SrSnB2S6 in R-3, rhombohedral | r2SCAN meta-GGA (remark: without LO-TO splitting) | highest zone-center phonon 834 cm⁻¹
In2Ga2Se3Te in Cm, monoclinic, under biaxial strain of +1% in the (100) plane | r2SCAN+D3(BJ) (remark: without LO-TO splitting) | highest zone-center phonon 280 cm⁻¹
aluminum oxide in Pbca, orthorhombic | r2SCAN meta-GGA (remark: without LO-TO splitting) | highest zone-center phonon 859 cm⁻¹; vs lab value: Al2O3 (corundum, R-3c): highest zone-centre phonon 751 cm⁻¹ (ceramic, Raman backscattering)
Ga3AlAsSb3 in Pmm2 | r2SCAN meta-GGA (remark: without LO-TO splitting) | highest zone-center phonon 335 cm⁻¹
Sr2SeH2 in I4/mmm, +4.5% shear strain between [110] and [001] | DFT (PBEsol) (remark: without LO-TO splitting) | highest zone-center phonon 931 cm⁻¹
LaIr2Ge2 in P4/nmm, tetragonal | r2SCAN meta-GGA (remark: without LO-TO splitting) | highest zone-center phonon 262 cm⁻¹
KVHSe2O7 in P2_1/m, monoclinic | r2SCAN+U (remark: has imaginary modes; without LO-TO splitting) | highest zone-center phonon 1486 cm⁻¹
Zn8Pb in I4/mmm, tetragonal | SevenNet-l3i5 (machine-learned potential) (remark: without LO-TO splitting) | highest zone-center phonon 148 cm⁻¹
hexagonal yttria in P-3m1, trigonal, sheared by +3.6% between the [0001] and [11-20] axes | r2SCAN meta-GGA (remark: without LO-TO splitting) | highest zone-center phonon 513 cm⁻¹; vs lab value: unstrained Y2O3 (Ia-3): highest zone-centre phonon 592 cm⁻¹ (powder, Raman)
PtPdSi in F-43m | MACE-MPA-0 (machine-learned potential) (remark: without LO-TO splitting) | highest zone-center phonon 296 cm⁻¹
Ba3In2O6 in I4/mmm, tetragonal, sheared by +4.5% between the [110] and [001] axes | r2SCAN meta-GGA (remark: without LO-TO splitting) | highest zone-center phonon 568 cm⁻¹
UO2(H2AsO4)2·H2O in C2/c, monoclinic | r2SCAN+rVV10 (remark: without LO-TO splitting) | highest zone-center phonon 3747 cm⁻¹
HfSnMoO6 in P4_2nm, tetragonal | r2SCAN meta-GGA (remark: has imaginary modes; without LO-TO splitting) | highest zone-center phonon 770 cm⁻¹
Co4Rh in I4/m, tetragonal, under biaxial strain of +2% in the (001) plane | r2SCAN meta-GGA (remark: without LO-TO splitting) | highest zone-center phonon 235 cm⁻¹
MgNi2Al in P4/mmm, tetragonal, +2.25% [110] uniaxial strain | HSE12s (remark: without LO-TO splitting) | highest zone-center phonon 324 cm⁻¹
KNaLiP in R3m, rhombohedral | DFT (PBEsol) (remark: without LO-TO splitting) | highest zone-center phonon 339 cm⁻¹
BaMn2Bi2 in I4/mmm, tetragonal, at 2 GPa | DFT (PBEsol) (remark: without LO-TO splitting) | highest zone-center phonon 199 cm⁻¹
CuPb2As3 in Cc, monoclinic | r2SCAN meta-GGA (remark: without LO-TO splitting) | highest zone-center phonon 233 cm⁻¹
zinc-blende beryllium selenide, under biaxial strain of -1.2% in the (111) plane | HSE06 hybrid DFT (remark: without LO-TO splitting) | highest zone-center phonon 530 cm⁻¹; vs lab value: BeSe (F-43m): highest zone-centre phonon 501 cm⁻¹ (film, Raman scattering)
Ga3SbN2 in Cmc2_1, orthorhombic | PET-MAD-S 1.6 (machine-learned potential) (remark: without LO-TO splitting) | highest zone-center phonon 584 cm⁻¹
CdAlAsSe in R3m | r2SCAN meta-GGA (remark: without LO-TO splitting) | highest zone-center phonon 346 cm⁻¹
Sc2HfAlC in P4/mmm | DFT (PBEsol) (remark: without LO-TO splitting) | highest zone-center phonon 585 cm⁻¹
NbSi2 in Cmcm, +2.4% biaxial strain in the (001) plane | MACE-MPA-0 (machine-learned potential) (remark: without LO-TO splitting) | highest zone-center phonon 333 cm⁻¹
Ca4Ti3SnSi4O20 in P-1, triclinic | r2SCAN meta-GGA (remark: without LO-TO splitting) | highest zone-center phonon 995 cm⁻¹
RuIr2Ge in Fm-3m | PET-OMat-S (machine-learned potential) (remark: without LO-TO splitting) | highest zone-center phonon 152 cm⁻¹
SnPbSi2Te6 in P312, trigonal | DFT-LDA (remark: without LO-TO splitting) | highest zone-center phonon 470 cm⁻¹
CsLaTe2 in R-3m, rhombohedral | PET-MAD-S 1.6 (machine-learned potential) (remark: without LO-TO splitting) | highest zone-center phonon 123 cm⁻¹
NiAs-type ScTe in P63/mmc | MACE-MPA-0 (machine-learned potential) (remark: without LO-TO splitting) | highest zone-center phonon 181 cm⁻¹
Mg2ScIn in P4/mmm, tetragonal | DFT (PBEsol) (remark: without LO-TO splitting) | highest zone-center phonon 264 cm⁻¹
SrGaGeH in P3m1, trigonal | r2SCAN meta-GGA (remark: without LO-TO splitting) | highest zone-center phonon 1199 cm⁻¹
barium aluminum niobate in Fm-3m, cubic | SOGGA (remark: without LO-TO splitting) | highest zone-center phonon 765 cm⁻¹
Mn3Zn2Al in Cmmm, orthorhombic | HSE06 hybrid DFT (remark: without LO-TO splitting) | highest zone-center phonon 286 cm⁻¹